Simulation summary

rVV10 gives LuHBrI in P6_3mc a lowest optical phonon at the zone centre (negative if imaginary) of 15.44 cm⁻¹.
HSE06+BSE predicts that LiSeO2F in P2_1/m has a binding energy of the lowest direct exciton of 2.755 eV and an energy of the lowest bright exciton of 2.323 eV.
r²SCAN+rVV10 and r²SCAN predicts that Mg2Al2S5 in P-3m1 has an electron Frohlich coupling of 1.27, an electron polaron binding of 63 meV, an electron polaron mass of 0.61 m_e and a mean longitudinal polar phonon of 49 meV.
r2SCAN meta-GGA gives Li2IrIn in F-43m an electron phonon coupling lambda of 0.27, a three lowest branches share of lambda of 60 %, a superconducting temperature of 0.00 K, a superconducting temperature anisotropic of 0.00 K, a Sommerfeld coefficient with phonon enhancement of 3.5 mJ/(K² mol of formula units) and a states of both spins at Fermi level of 0.29 per eV per atom.
r²SCAN+rVV10 predicts that the MgB2(0001) (P6/mmm)/Na2O(111) (Fm-3m) interface (remark: this method failed a lab check: work of separation) has a work of separation of 0.706 J/m².
HSE06 hybrid DFT predicts that KCa(CO3)F in P-6m2 has a theoretical band gap of 6.17 eV.
r²SCAN+rVV10 predicts that TlNiNpSe3 in P2_1/m has a sizes of spin moments (with spin-orbit coupling, Ni) of 1.07 μB, a sizes of spin moments (with spin-orbit coupling, Np) of 3.22 μB and a sizes of spin moments (with spin-orbit coupling, Se) of 0.11 μB.
r2SCAN meta-GGA predicts that orthorhombic cobalt diselenide has a resistivity times mean free path along worst axis of 34.1 ×10⁻¹⁶ Ω m² and a spin polarisation of current of 100 %.
SCAN+rVV10 gives NbVIr10 in C2/m a density of states within about 0.4 eV of the Fermi level of 0.631 states/eV per atom.
r2SCAN meta-GGA gives the (0001) RbK2TbV2O8 surface in P-3m1 (a half layer of Rb termination above O, from the bulk band edges) (remark: 4f levels left out) a surface electron affinity of 2.44 eV.
r²SCAN+U predicts that PbNi2F9 in C2 has a field gradient Vzz (Pb) of -15.7 ×10²¹ V/m² and a field gradient's asymmetry (Pb) of 0.46.
HSE06 hybrid DFT gives ordered GaP0.5Sb0.5 in I-42d a volume of 24.2 Å³ per atom.
r2SCAN meta-GGA predicts that SrAuSn2 in Cmcm has a theoretical band gap with spin-orbit coupling of 0.00 eV.
r²SCAN + spin-orbit coupling predicts that positive charge carriers (holes) in RbZnBe3F9 in P-6c2 (remark: The holes are so heavy that they may hop rather than move in bands, which the calculation assumes) has a highest power factor over relaxation time (300 K) of 7.3 ×10¹⁰ W/(m K² s) and a highest power factor over relaxation time (600 K) of 5.4 ×10¹⁰ W/(m K² s).
SevenNet-l3i5 (machine-learned potential) gives Sc5FePd4 in P4/mmm an energy of formation of -0.77 eV per atom.
r²SCAN+rVV10 predicts that Fd-3m ZnAl2S4(100) on I23 Bi12GeO20(100) has a shortest distance across of 1.76 Å.
HSE06 hybrid DFT gives C on O's site in amorphous Ta2O5 (remark: this method failed its lab check; a learned potential made the glass) a standard deviation over sites of the transition level above valence band (+2/+1) of 0.24 eV, a standard deviation over sites of the transition level above valence band (-1/-2) of 0.34 eV, a standard deviation over sites of the transition level above valence band (+2/0) of 0.39 eV, a standard deviation over sites of the transition level above valence band (0/-2) of 0.23 eV and a standard deviation over sites of the transition level above valence band (+2/-2) of 0.25 eV.
a hybrid's calculation of manganese's light (HSE06 ΔSCF on r²SCAN+U's structure, scaled to measurement) predicts that ordered MgTe0.25Se0.5S0.25 in Pmn2_1 (ion: Mn2+, site: Mg) has an energy of Mn²⁺'s emission of 2.17 eV.
r2SCAN meta-GGA gives CePtIn in P-62m a states at the Fermi level per eV per atom of its element (Ce 5d) of 0.69, a states at the Fermi level per eV per atom of its element (Ce 4f) of 2.41, a states at the Fermi level per eV per atom of its element (Pt 5d) of 0.15, a states at the Fermi level per eV per atom of its element (In 5s) of 0.032 and a states at the Fermi level per eV per atom of its element (In 5p) of 0.61.
r2SCAN meta-GGA predicts that Cs3Na2AgF9 in P-3m1 has a net moment of 0.07 μB per atom.
HSE06+D3(BJ) predicts that gallium selenide in P6_3/mmc (at the lattice parameters of GaS) (remark: without LO-TO splitting) has a top optical phonon of 346 cm⁻¹. As measured, unstrained GaSe (hexagonal layered (beta), P63/mmc) has a highest zone-centre phonon of 306.4 cm⁻¹ (single crystal, Raman scattering).
DFT (PBEsol) predicts that VSi in P213 has a lowest optical phonon at the zone centre (negative if imaginary) of 167.9 cm⁻¹.
GW (G0W0@PBEsol) predicts that β-molybdenum digermanide in I4/mmm has a density of states within about 0.2 eV of the Fermi level of 0.226 states/eV per atom and a mean Fermi velocity of 4.270 10⁵ m/s.
PET-OMAD-S (machine-learned potential) gives Nb6TeS in P-3 (3 + 3 superlattice) an energy of formation of -0.22 eV per atom.
DFT (PBEsol) predicts that chalcopyrite ZnGeAs2 in I-42d (+1.2% biaxial strain in the (110) plane) has a lowest optical phonon at the zone centre (negative if imaginary) of 68.46 cm⁻¹.
r²SCAN + spin-orbit coupling predicts that positive charge carriers (holes) in AgMg2InTe4 in I-42m has a highest power factor over relaxation time (300 K) of 7.1 ×10¹⁰ W/(m K² s), a highest power factor over relaxation time (600 K) of 20 ×10¹⁰ W/(m K² s) and a highest power factor over relaxation time (900 K) of 33 ×10¹⁰ W/(m K² s).
r²SCAN+U predicts that BiCrO4 in Cmmm has a distance to the next valence band of its spin of 0.63 eV.
r2SCAN meta-GGA gives LuNiB4 in Pbam a volume of 9.2 Å³ per atom.
r2SCAN meta-GGA predicts that a random alloy of Pt3In0.5Mn0.5 in Pm-3m has a mixing energy of 10.2 meV/atom, an interaction parameter of 0.163 eV per shared site, a net spin moment of 0.59 μB/atom, a density of 17.86 g/cm³ and a volume above Vegard's law of 0.2 %.
r2SCAN meta-GGA gives Zr6Co16Ge7 in Fm-3m a log moment slope with log volume of 2.06 and a hydrostatic bulk modulus of 174 GPa.
DSH gives Zn2CdSe2Te in Cmc21 a theoretical band gap of 2.42 eV.
r2SCAN meta-GGA gives Zn7SeTe6 in R3m an energy of formation of -0.59 eV per atom.